Q: What does r2SCAN+rVV10 give for the TiN (100) (Fm-3m)/Al4C3 (0001) (R-3m) interface?
A: The closest atomic contact across the interface is 2.06 Å and the dipole potential step across the interface is -0.223 eV.

Q: What does r2SCAN give for orthorhombic zirconium boride Zr3B4 (Immm)?
A: The ω_p is 4.28 eV, the rms electron group velocity at E_F is 4.59 ×10⁵ m/s, the ρ_0 × λ is 13.9 ×10⁻¹⁶ Ω m², the minimum plasma frequency is 3.20 eV, the maximum plasma frequency is 5.46 eV and the ρ × λ (best axis) is 8.71 ×10⁻¹⁶ Ω m².

Q: What does r2SCAN+rVV10 give for the (01-120) face of rhombohedral mercury cadmium telluride HgCd4Te5 (R3m) (outermost layer HgCd4Te5, subsurface HgCd4Te5, from the bulk band edges)?
A: The valence band maximum below the vacuum level is 5.35 eV.

Task: estimate the evGW0 result for monoclinic O3 S1 (P2_1/c).
Answer: calculated energy band gap 9.95 eV

Task: estimate the r2SCAN result for hexagonal MgPtZn intermetallic (P-62m).
Answer: reflectance at 450 nm 57 %, reflectance at 550 nm 73 %, reflectance at 633 nm 76 % and reflectance at 650 nm 77 %

Task: estimate the r2SCAN+rVV10 with HSE06 band edges result for Nb substituting for Mo in orthorhombic Mo1 O6 Te1 Zn1 (P2_12_12).
Answer: ε(+1/-1) − E_v 1.49 eV and E_c − ε(+1/-1) 2.64 eV

Q: What does r2SCAN give for orthorhombic Sc5Zr intermetallic (Amm2)?
A: The average Bader volume of Sc is 19.9 Å3 and the average Bader volume of Zr is 43.1 Å3.

Task: estimate the r2SCAN result for AlH3 (Cmcm).
Answer: aluminum 3p occupation number per atom 1.6, occupied Al 3p band centre relative to the VBM -3.41 eV, hydrogen 1s occupation number per atom 1.2 and occupied H 1s band centre relative to the VBM -2.99 eV

Q: What does r2SCAN give for the (101) face of tetragonal silver copper manganese selenide AgCu2MnSe4 (I-42m) (outermost layer Ag, subsurface Se)?
A: The work function φ is 5.48 eV.

Task: estimate the a fit to the RPA's screening (on r2SCAN's bands) result for Ba2Zr2Si3O12 (P213).
Answer: inverse screening length 1.35 Å⁻¹

In experiments on unstrained CdS (sphalerite, F-43m), the band gap is 2.42 eV (298 K).
Task: estimate the QSGW result for zinc-blende CdS (F-43m) (+1.5% [111] uniaxial strain).
Answer: calculated direct band gap 2.591 eV

Task: estimate the r2SCAN result for tetragonal FePd intermetallic (P4/nmm).
Answer: principal component of the electric field gradient at the iron site 1.48 ×10²¹ V/m², EFG asymmetry (Fe) 0.00, principal component of the electric field gradient at the palladium site -1.55 ×10²¹ V/m², EFG asymmetry (Pd) 0.00, Pd quadrupolar coupling magnitude 24.8 MHz and highest nuclear quadrupole resonance frequency of palladium 7.43 MHz

Q: What does r2SCAN give for monoclinic AlNbO4 (+1.5% [010] uniaxial strain)?
A: The frequency of the lowest Γ-point optical mode (negative values denote imaginary frequencies) is 117.2 1/cm, the average high-frequency dielectric constant is 3.906 and the directionally averaged long-wavelength refractive index is 1.976.

Task: estimate the r2SCAN+U result for rhombohedral Ba1 C2 Ni1 O6 (R-3).
Answer: largest sphere-integrated spin magnetic moment 1.74 Bohr magnetons

Task: estimate the r2SCAN result for orthorhombic PrCoAl4 intermetallic (Pmma).
Answer: mean ε2 over 800–2500 nm (interband only, no Drude term) 33

Q: What does r2SCAN give for the (10-10) face of w-BN (outermost layer BN, subsurface BN)?
A: The energy of the lowest unoccupied surface state below the CBM is 1.47 eV and the half the trace of the surface stress tensor (tensile positive) is -0.1 N/m.

Q: What does r2SCAN + SOC give for electrons as charge carriers in tetragonal zirconium tin oxide ZrSnO4 (I-4m2)?
A: The Seebeck coefficient at 600 K and a carrier concentration of 1e+18 cm⁻³ is -494 μV K⁻¹, the Seebeck coefficient at 600 K and a carrier concentration of 1e+19 cm⁻³ is -299 μV K⁻¹ and the Seebeck coefficient at 600 K and a carrier concentration of 1e+20 cm⁻³ is -125 μV K⁻¹.

Q: What does r2SCAN+U give for tetragonal zinc manganese ruthenium oxide ZnMnRuO6 (P4_2nm)?
A: The energy above the convex hull is 73 meV per atom and the ρ_calc is 5.80 g/cc.

Q: What does r2SCAN give for tetragonal Ca2Ag4ZnAl3 intermetallic (P-4m2)?
A: The average Bader volume of Ca is 15.0 Å3, the average Bader volume of Ag is 28.8 Å3, the average Bader volume of Zn is 18.2 Å3 and the average Bader volume of Al is 14.4 Å3.

In the lab, unstrained NiSn (P63/mmc) shows a volume of 18.18 Å³/atom (diffraction).
Task: estimate the LDA result for hexagonal NiSn intermetallic (P6_3/mmc) (+1.5% [0001] uniaxial strain).
Answer: volume 16.4 Å3/atom

Task: estimate the r2SCAN result for the F-Mg pair (F_O–Mg_Ti) in rutile TiO2 (remark: sensitive to the host's soft mode).
Answer: binding energy of the complex for (F_O-Mg_Ti)⁻¹ from F_O⁺¹ + Mg_Ti⁻² (positive if bound) 0.22 eV

Task: estimate the r2SCAN result for monoclinic Cu2 S2 Se1 Sn1 (Cc).
Answer: volume 21.0 Å3/atom

Q: What does LDA give for Ir2ZnGa (P4/mmm)?
A: The frequency of the lowest Γ-point optical mode (negative values denote imaginary frequencies) is 95.77 1/cm.

Task: estimate the r2SCAN+U result for the (100) face of monoclinic potassium cobalt fluoride K3Co2F7 (C2) (outermost layer F, subsurface K, from the bulk band edges).
Answer: E_vac − E_CBM 0.82 eV

Q: What does r2SCAN give for monoclinic Ag2InGa6 intermetallic (C2/m)?
A: The mean Bader charge on silver atoms is -0.33 e, the mean Bader charge on indium atoms is 0.31 e and the mean Bader charge on gallium atoms is 0.06 e.

Q: What does r2SCAN+rVV10 give for monoclinic titanium tungsten oxide Ti2WO7 (P2_1)?
A: The ρ_calc is 5.99 g/cc, the energy above the convex hull of competing phases is 17 meV per atom and the E_coh per atom is 6.76 eV per atom.

Q: What does MS2 give for rhombohedral B4C?
A: The elastic stiffness c33 is 562 GPa, the elastic stiffness c44 is 159 GPa and the elastic stiffness c66 is 208 GPa.

Task: estimate the PET-OMat-S (machine-learned potential) result for rhombohedral copper tin sulfide Cu3Sn2S2 (R-3m).
Answer: volume 18.4 Å3/atom

Task: estimate the r2SCAN result for tetragonal Ca5AgIn4 intermetallic (P4/mmm).
Answer: formation energy -0.52 eV per atom

Task: estimate the r2SCAN result for cubic F6 O6 Sb4 Zn3 (I-43m).
Answer: stiffness coefficient c11 126 GPa, stiffness coefficient c12 58.7 GPa and stiffness coefficient c44 27.4 GPa

Task: estimate the r2SCAN result for the S-Li pair (S_O–Li_i) in alpha-quartz SiO2 (remark: S_O–Li_i(+1) is lower with its parts further apart).
Answer: binding energy of the complex for (S_O-Li_i)⁺¹ from S_O⁰ + Li_i⁺¹ (positive if bound) -0.51 eV

Task: estimate the r2SCAN result for SrCaNiGa (R3m).
Answer: ρλ perpendicular to the c-axis 12.24 10⁻¹⁶ Ω m² and ρλ along the c-axis 19.58 10⁻¹⁶ Ω m²